DFT results

Calculations on rhombohedral Ti₃CaN₄ [R3̄m, rhombohedral] with DFT-r2SCAN yield a crystal density of 4.78 g cm⁻³, an energy above the convex hull of competing phases of 13 meV atom⁻¹, an E_coh per atom of 6.19 eV atom⁻¹ and an electronic DOS g(EF) of 0.27 per eV per atom. Calculations on MgO (magnesia) with DFT-PBEsol yield an a of 4.216 Å, a crystal density of 3.572 g cm⁻³, a ⟨dNN⟩ of 2.108 Å and a mean nearest-neighbour (NN) distance of magnesium for a coordination number of 6 of 2.108 Å. In the lab, MgO (Fm-3m) shows a = 4.21 Å (NaCl type, 273 K, regression of lattice parameter data, value at 0 C) and a density of 3.6 g/cm³ (periclase, 298 K). With DFT-r2SCAN, we obtain for TlFe4Te5 [Pmm2] a ΔEf of 0.02 eV atom⁻¹. Calculations on orthorhombic LuAlO₃ (LuAP) [Imma, orthorhombic] (NM calculation) with DFT-r2SCAN yield a ΔEf of -3.56 eV atom⁻¹. Calculations on half-Heusler ZnNaAs with r²SCAN+rVV10 yield a net magnetization of 0.00 μB per atom. Calculations on stishovite (SiO2) [P42/mnm] (at 16 GPa) with TASK yield an electron effective mass of 0.50 m_e. As measured, SiO2 (amorphous) has an electron mass of 0.5 m_e (film, tunnelling effective mass, thermally grown thin oxide, Fowler-Nordheim tunnelling). Calculations on hexagonal Al₉Ir₂Ba [P6/mmm, hexagonal] with DFT-PBEsol yield a resistivity of a square wire of width 8 nm at 300 K of 38.3 μΩ·cm. With linear response in PBEsol, we obtain for hexagonal BeRe₃Ti₃Si₂ [P6̄2m, hexagonal] a λ of 0.47. Calculations on MgGeN2 [P3m1] (+1.5% biaxial strain in the (0001) plane) with DFT-PBEsol yield a Debye temperature ΘD from the average sound velocity of 579.1 K. With optB88-vdW, we obtain for trigonal Be₂PbP₂ [P3̄m1, trigonal] a volume of 17.3 Å³ per atom. Calculations on Lu2NbO5(OH) [P2/c] with DFT-r2SCAN yield a volume of 11.2 Å³ per atom. Calculations on a Br dopant on an O site (2-fold site) in trigonal Cr₂NaK₃O₈ [P3̄m1, trigonal] (Br doping level: 4.17%) with DFT-PBEsol yield an a of 5.840 Å, a lattice constant c of 7.733 Å, a ⟨dNN⟩ at the dopant site of 2.275 Å and a per-atom volume change ΔV/V0 of 3.937 %. Calculations on tetragonal FeRbTe₂ [I4̄m2, tetragonal] with r²SCAN linear response, mean field yield a molecular-field Néel point from a linear-response calculation of 1028 K. With DFT-HSE06, we obtain for orthorhombic KPS₃ [Immm, orthorhombic] a calculated smallest direct gap of 2.73 eV. Calculations on orthorhombic HgSO₄ (mercuric sulfate) [Pmn2₁, orthorhombic] with HSE06, of the electrons alone, at long wavelengths yield a birefringence of 0.121 and a RI of 1.791. In experiments on HgSO4 (Pmn21), the refractive index is 1.81 (at 589 nm, middle principal value). Calculations on orthorhombic BiTaO₄ (bismuth tantalate) [P2₁2₁2, orthorhombic] with DFT-HSE06 yield a calculated band gap Eg of 3.17 eV. Measurements on BiTaO4 (phase not stated) find a band gap of 2.7 eV. With PET-OMAD-S (machine-learned potential), we obtain for Zn2SeO [P-4m2] a bulk elastic modulus of 91 GPa. Calculations on tetragonal Ca₂Sb [I4/mmm, tetragonal] with PET-OMAD-S (machine-learned potential) (remark: without LO-TO splitting) yield a highest phonon wavenumber at q = 0 (without LO–TO splitting) of 224 cm-1. With DFT-r2SCAN, we obtain for CsGaF4 [I-4m2] a Debye temperature ΘD from the average sound velocity of 182.3 K. With DFT-r2SCAN, we obtain for tetragonal RuNiLaBaO₆ [I4̄, tetragonal] a net magnetization of 0.00 μB per atom. With DFT-PBEsol, we obtain for rhombohedral aluminium carbide (-0.8% equibiaxial strain in (0001)) a lowest ω_opt(Γ) (< 0 if imaginary) of 166.6 cm-1, an average lattice thermal conductivity at 300 K of 28.29 W/m-K, an in-plane (⊥ c) lattice thermal conductivity at 300 K of 30.09 W/m-K, a lattice thermal conductivity parallel to c (300 K) of 24.69 W/m-K and a κl,avg (300 K, no isotope scattering) of 28.35 W/m-K. With DFT-r2SCAN, we obtain for monoclinic LiAlBr₄ (lithium aluminum bromide) [P2₁/m, monoclinic] a crystal density of 3.22 g cm⁻³, an energy above the convex hull of competing phases of -45 meV atom⁻¹ and an E_coh per atom of 3.21 eV atom⁻¹. With DFT-r2SCAN, we obtain for cubic Tl₆AgGd [Fm3̄m, cubic] a maximum local moment m_max of 7.24 Bohr magnetons, a magnetisation μ0M of 0.00 T, an unsigned degree of spin polarisation at EF of 0.0 % and an energy by which FM order is favored over the best competing order of -24 meV per magnetic atom. With DFT-r2SCAN, we obtain for tetragonal B₂AlN₃ [I4̄m2, tetragonal] (remark: doubtful) an electron effective mass of 0.42 m_e. Calculations on zinc-blende CdTe [F-43m] (+1.5% biaxial strain in the (001) plane) with DFT (LDA) yield a directional harmonic mean hole mass ⟨1/mh*⟩⁻¹ of 0.119 m_e, a total energy per atom referenced to zero strain of 1.868 meV atom⁻¹ and a mean in-plane stress σ∥ (positive = tensile) of 0.647 GPa. Experimentally, unstrained CdTe (F-43m) has a hole mass of 0.72 mₑ (of the heavy hole). Calculations on cubic BeLi₂Si [F4̄3m, cubic] with DFT-r2SCAN yield a net magnetization of 0.00 μB per atom. Calculations on orthorhombic HgF·H₂O [Cmmm, orthorhombic] with the Bethe-Salpeter equation (on r²SCAN's bands) yield a BSE binding energy of the lowest singlet exciton of 1.048 eV, an energy separation from S1 to the first bright excitonic state of 0.000 meV, an energy spacing from the lowest singlet exciton (S1) to the first nondark one of 0.000 meV, a total oscillator strength of the first bright excitonic transition of 4.83 per nm³, a first bright exciton's oscillator strength in its most strongly absorbed polarisation of 14.5 per nm³ and a singlet–triplet energy gap ΔEST of 695.3 meV. Calculations on rhombohedral Ti₂CAs [R3̄m, rhombohedral] with DFT-PBEsol yield an electronic density of states near the Fermi level (within about 0.2 eV) of 0.773 states/eV per atom, a Fermi-surface average of vF of 2.984 10⁵ m/s, a modulus of rigidity (Hill average) of 44.72 GPa, an E_VRH of 123.5 GPa, a C11 of 219.1 GPa and a C12 of 176.0 GPa. Calculations on TbScS2 [R-3m] with DFT-r2SCAN yield a crystal density of 5.72 g cm⁻³ and an electronic DOS g(EF) of 0.476 per eV per atom. With r²SCAN+rVV10, we obtain for tetragonal BiK [P4/mmm, tetragonal] a ratio of the two largest principal plasma energies (smaller/larger) of 1. With DFT-r2SCAN, we obtain for orthorhombic Co₂Y₃Ge₃ [Cmcm, orthorhombic] a crystal density of 6.54 g cm⁻³, an energy above the convex hull of competing phases of 11 meV atom⁻¹, an E_coh per atom of 4.91 eV atom⁻¹ and an electronic DOS g(EF) of 0.32 per eV per atom. With HSE06+D3(BJ), we obtain for cubic strontium fluoride [Fm3̄m, cubic] (under an applied pressure of 5 GPa) a calculated band gap Eg of 9.50 eV.